DFT results

With r2SCAN, we obtain for Pd3Pt3Sn2 (space group Pmmm) a principal EFG component V_zz at the Sn site of 0.43 ×10²¹ V/m² and a Sn quadrupolar asymmetry parameter η_Q of 0.14. With HSE06 with spin–orbit coupling, we obtain for hole transport in ZrInAgS₄ (space group Imma, #74) a thermopower at 600 K for a doping level of 1e+18 cm⁻³ of 726 μV/K, a thermopower at 600 K for a doping level of 1e+19 cm⁻³ of 528 μV/K, a thermopower at 600 K for a doping level of 1e+20 cm⁻³ of 333 μV/K and a thermopower at 600 K for a doping level of 1e+21 cm⁻³ of 149 μV/K. Calculations on amorphous Al51Si49 oxynitride with 43% N with r²SCAN+rVV10 (remark: a learned potential made the glass; this method failed its lab check; its conductivities tend to be low) yield a κ_AF at 100 K of 0.503 W/m-K, a κ_AF at 150 K of 0.790 W/m-K, a κ_AF at 200 K of 1.01 W/m-K, a κ_AF at 250 K of 1.17 W/m-K, a κ_AF at 400 K of 1.45 W/m-K and a κ_AF at 500 K of 1.55 W/m-K. Calculations on YSe3O9 (space group Cc) with r2SCAN yield a hole effective mass along the b axis of 8.0 mₑ, a hole effective mass m_h* at 2° from [001] of 13 mₑ and a hole effective mass at 2° from the a* axis of 40 mₑ. With HSE06 with spin–orbit coupling, we obtain for In0.75Ga0.25As0.8125P0.1875/InP on InP(110) a conduction band lineup (InP measured from In₀.₇₅Ga₀.₂₅As₀.₈₁₂₅P₀.₁₈₇₅) of 0.299 eV, a valence band lineup (In₀.₇₅Ga₀.₂₅As₀.₈₁₂₅P₀.₁₈₇₅ measured from InP) of 0.440 eV, a theoretical energy gap of In₀.₇₅Ga₀.₂₅As₀.₈₁₂₅P₀.₁₈₇₅ of 0.646 eV and a theoretical energy gap of InP of 1.38 eV. Calculations on CaC₂As₂ (space group Pm, #6) with r2SCAN yield a mean atomic volume of 18 Å^3/atom. Calculations on Co_{Ti} in titanium trisulphide (space group P2₁/m, #11) (25% Co doping) with r2SCAN yield a theoretical largest energy gap near the Fermi level of 0.410 eV and a theoretical HOMO-LUMO energy gap ΔE_HL of 0.410 eV. Experimentally, undoped TiS3 (P21/m) has a band gap of 0.9 eV (77 K, photocurrent spectroscopy). Calculations on ThRh2 (space group P63/mmc) with r2SCAN yield a 6d-projected local density of states at the Fermi level per eV per thorium atom of 0.23, a 5f-projected local density of states at the Fermi level per eV per thorium atom of 0.052 and a 4d-projected local density of states at the Fermi level per eV per rhodium atom of 0.11. Calculations on RuCoNd₂Si₂ (space group P4̄m2, #115) with r2SCAN yield an E_form of -0.7 eV/atom. With LDA, we obtain for IrRbK₂H₆ (space group Fm3̄m, #225) a mean atomic volume of 14 Å^3/atom. With r2SCAN, we obtain for GeTa2O6 (space group Cc) (remark: signs depend on the cell's orientation) an electronic contribution to the Pockels coefficient r53 of 0.40 pm/V, an electronic contribution to the Pockels coefficient r13 of 0.34 pm/V, an electronic contribution to the Pockels coefficient r33 of 0.46 pm/V, an electronic contribution to the Pockels coefficient r11 of 0.33 pm/V, an electronic contribution to the Pockels coefficient r51 of 0.35 pm/V and an electronic contribution to the Pockels coefficient r31 of 0.40 pm/V. Calculations on molybdenum mononitride (space group P3m1, #156) with r2SCAN yield a magnetic moment per atom of 0.0 μB per atom. Calculations on C₆H₁₅CdN₉O₃ (space group Cc, #9) with HSE06 yield a theoretical smallest direct band-gap energy E_g,dir of 5.99 eV and a theoretical band gap in the presence of spin-orbit coupling of 5.97 eV. With AM05, we obtain for zinc-blende gallium monoarsenide (+6.75% shear, axes [001] and [110]) a lowest zone-center optical phonon frequency (negative if imaginary) of 255.3 1/cm. With r²SCAN+rVV10, we obtain for RhBa (space group R3̄m, #166) an imaginary part of the interband dielectric function at 0.5 eV of 18, an imaginary part of the interband dielectric function at 0.75 eV of 19, an imaginary part of the interband dielectric function at 1 eV of 18, an imaginary part of the interband dielectric function at 1.25 eV of 24, an imaginary part of the interband dielectric function at 1.5 eV of 17 and an imaginary part of the interband dielectric function at 2 eV of 12. With r2SCAN, we obtain for TiZrSc₃ (space group Amm2, #38) a DOS at the Fermi level of 0.87 per eV per atom. With BEEF-vdW, with its ensemble's spread, we obtain for Heusler AlZrPd₂ (space group Fm3̄m, #225) an E_form of -0.8 eV/atom. With r2SCAN, we obtain for Co₆LuGe₆ (space group P6/mmm, #191) a 5d orbital population per Lu atom (occupied states) of 2.6, a mean energy of the filled lutetium 5d states measured from the Fermi level of -4.13 eV, a 4f orbital population per Lu atom (occupied states) of 14, a mean energy of the filled lutetium 4f states measured from the Fermi level of -5.03 eV, a 3d orbital population per Co atom (occupied states) of 8.0 and a mean energy of the filled cobalt 3d states measured from the Fermi level of -1.94 eV. Calculations on the (110) surface of half-Heusler ScNiSb (space group F-43m) with r²SCAN+rVV10 yield a surface ionization potential (semilocal DFT) of 4.04 eV and a CBM depth below vacuum (semi-local functional) of 3.68 eV. Calculations on a (101̄0) slab of Zr₈Sc (space group P6/mmm, #191) (film thickness 14.9 Å) with r²SCAN+SOC yield a vacuum work function of 4.2 eV. With r²SCAN with HSE06 band edges, we obtain for TiNi on top of BeTe(001) (remark: this method failed its lab check) a Schottky barrier to the conduction band of 1.47 eV and a Schottky barrier to the valence band of 0.94 eV. Calculations on TiPa₈S₁₇ (space group C2/m, #12) with r2SCAN yield a saturation magnetisation μ_0M_s of 0.20 T and a P(E_F) of 100 %. Calculations on Tl₃Ca₄Li (space group R3̄m, #166) with r2SCAN yield a mass per unit volume of 5.65 g cm⁻³, a ΔE vs. competing phases of -2 meV/atom, a cohesive energy E_c of 2.47 eV/atom and a DOS at the Fermi level of 0.39 per eV per atom. With r2SCAN, we obtain for Ba2MgAu4Si3 (space group P-4m2) a mean imaginary part of the interband dielectric function from 800 to 2500 nm of 23. With r2SCAN, we obtain for Ga2AlCrS6 (space group C2/c) a ⟨V_Bader⟩(Ga) of 12.3 Å^3, a ⟨V_Bader⟩(Al) of 4.6 Å^3, a ⟨V_Bader⟩(Cr) of 9.9 Å^3 and a ⟨V_Bader⟩(S) of 24.9 Å^3. With HSE06, we obtain for Al on Zn's site next to Cu on Zn's site in wurtzite ZnO (space group P63mc) a net spin moment at charge +1 of 1 μB and a net spin moment at charge 0 of 0 μB. With r²SCAN+rVV10, we obtain for BeTlCl₃ (space group C2/m, #12) a minimum Be–Cl interatomic distance of 1.98 angstrom and a minimum Tl–Cl interatomic distance of 3.21 angstrom. With r²SCAN+rVV10, we obtain for BaNiO3-type barium zirconium selenide (remark: has imaginary modes; without LO-TO splitting) a maximum zone-center phonon frequency (no LO-TO splitting) of 305 1/cm. Calculations on Mg_{Y} in ScY₃O₆ (space group Cmc2₁, #36) (8b position, fractional coordinates 0.2, 0.39, 0.05, optimal growth conditions for forming the defect) with r²SCAN with HSE06 band edges yield a formation energy in the +1 charge state with the Fermi level at the valence band maximum of 1.38 eV, a formation energy in the 0 charge state with the Fermi level at the valence band maximum of 1.91 eV and a formation energy in the -1 charge state with the Fermi level at the valence band maximum of 3.14 eV. With r2SCAN, we obtain for Ru₅MgSc₆ (space group Immm, #71) a volume-specific absorption cross-section σ_abs/V of a small sphere in H₂O (400–700 nm) of 15 μm²/μm³ and a volume-specific absorption cross-section σ_abs/V of a small sphere in H₂O (700–1350 nm) of 6.8 μm²/μm³. Calculations on SrCaInGa (space group F-43m) with r2SCAN yield an imaginary part of the interband dielectric function at 3 eV of 6.8 and an imaginary part of the interband dielectric function at 5 eV of 4.7. Calculations on Sn₃RhCo₂ (space group Cmmm, #65) with r2SCAN yield a principal EFG component V_zz at the Co site of 2.17 ×10²¹ V/m², a Co quadrupolar asymmetry parameter η_Q of 0.95, a magnitude of e²qQ/h at the Co site of 22.1 MHz, a position of the highest-frequency peak in the cobalt NQR spectrum of 4.27 MHz, a principal EFG component V_zz at the Rh site of -7.55 ×10²¹ V/m² and a Rh quadrupolar asymmetry parameter η_Q of 0.60.